Computed values

With r2SCAN, we obtain for CoAl in P213 a volume of 11.8 Å³ per atom. With PBEsol, we obtain for cubic lithia in Fm-3m (at 5 GPa) a volume of 7.6 Å³ per atom. In experiments on Li2O (Fm-3m) at ambient pressure, the volume is 8.18 Å³/atom (diffraction). Calculations on rhombohedral Ti3NbCN3 in R3m with r2SCAN yield a volume of 10.0 Å³ per atom. Calculations on KMo3Se9 in P1 with r2SCAN+rVV10 yield a volume of 24.3 Å³ per atom. With GFN1-xTB (tight binding), we obtain for trigonal Ga2AlAs3 in P3m1 a volume of 23.2 Å³ per atom. Calculations on Sr3In11 in Immm with r2SCAN yield a volume of 28.4 Å³ per atom. As measured, Sr3In11 (Immm) has a volume of 28.10 Å³/atom (170 K, diffraction). Calculations on hexagonal ZnZrN2 in P6_3/mmc with r2SCAN yield a volume of 14.1 Å³ per atom. Calculations on tetragonal Ni2BeZn2 in I4/mmm with r2SCAN yield a volume of 10.9 Å³ per atom. Calculations on Ba2NiWO6 in Fm-3m with PBE yield a volume of 13.4 Å³ per atom. Experiment gives Ba2NiWO6 (Fm-3m) a volume of 13.11 Å³/atom (diffraction). With r2SCAN, we obtain for orthorhombic MoIrSi in Pnma a volume of 14.2 Å³ per atom. Calculations on tetragonal BaAg2GeS4 in I-42m with r2SCAN yield a volume of 23.7 Å³ per atom. Experiment gives it a volume of 23.36 Å³/atom (diffraction). With r2SCAN+rVV10, we obtain for trigonal Sr2LaP2 in P-3m1 a volume of 35.9 Å³ per atom. With PBE, we obtain for CsGeBr3 in I4/mcm a volume of 35.3 Å³ per atom. With PBEsol, we obtain for tetragonal Al4NAs3 in I-42m a volume of 18.9 Å³ per atom. Calculations on orthorhombic Rb3Au6Hg in Cmmm with r2SCAN yield a volume of 28.2 Å³ per atom. With PET-OMAD-S (machine-learned potential), we obtain for orthorhombic HgCdSeTe in Pmm2 a volume of 31.4 Å³ per atom. With r2SCAN, we obtain for trigonal Ba8CaTe3O18 in P-3 a volume of 16.4 Å³ per atom. With BLYP, we obtain for delafossite CuGaO2 in R-3m a volume of 12.0 Å³ per atom. Experimentally, it has a volume of 11.32 Å³/atom (diffraction). With r2SCAN, we obtain for Hf3Al3C5 in P63/mmc a volume of 11.9 Å³ per atom. With r2SCAN, we obtain for trigonal TiNbB in P3m1 a volume of 14.5 Å³ per atom. With r2SCAN, we obtain for Sc2NiZn in Fm-3m a volume of 17.0 Å³ per atom. Calculations on hexagonal W2GeSi in P-6m2 with PET-MAD-S 1.6 (machine-learned potential) yield a volume of 15.4 Å³ per atom. Calculations on tetragonal ThIrAu in I4/mmm with r2SCAN yield a volume of 21.4 Å³ per atom. Calculations on cubic Laves phase lanthanum dialuminide in Fd-3m with PBEsol yield a volume of 21.8 Å³ per atom. With r2SCAN, we obtain for TlU2O6 in Fm-3m a volume of 17.0 Å³ per atom. Calculations on orthorhombic VCr2C2 in Cmcm with r2SCAN yield a volume of 9.6 Å³ per atom. In the lab, it shows a volume of 9.27 Å³/atom (diffraction). Calculations on LiIrGa2 in Fm-3m (at 3 GPa) with PBEsol yield a volume of 13.3 Å³ per atom. In the lab, LiIrGa2 (Fm-3m) at ambient pressure shows a volume of 13.53 Å³/atom (diffraction). With r2SCAN, we obtain for tetragonal In2GaN3 in I4/mmm a volume of 11.7 Å³ per atom. Calculations on ZnCl2 in I4/mcm with rev-vdW-DF2 yield a volume of 27.5 Å³ per atom. In the lab, ZnCl2 (P21/c) shows a volume of 25.33 Å³/atom (diffraction). Calculations on cubic cesium sodium hexacyanocobaltate(III) in Fm-3m with r2SCAN yield a volume of 20.1 Å³ per atom. With r2SCAN+rVV10, we obtain for cubic Rb2NaAcCl6 in Fm-3m a volume of 33.2 Å³ per atom. Calculations on trigonal YAlN2 in P3m1 (-1.5% biaxial strain in the (0001) plane) with PBEsol yield a volume of 13.9 Å³ per atom.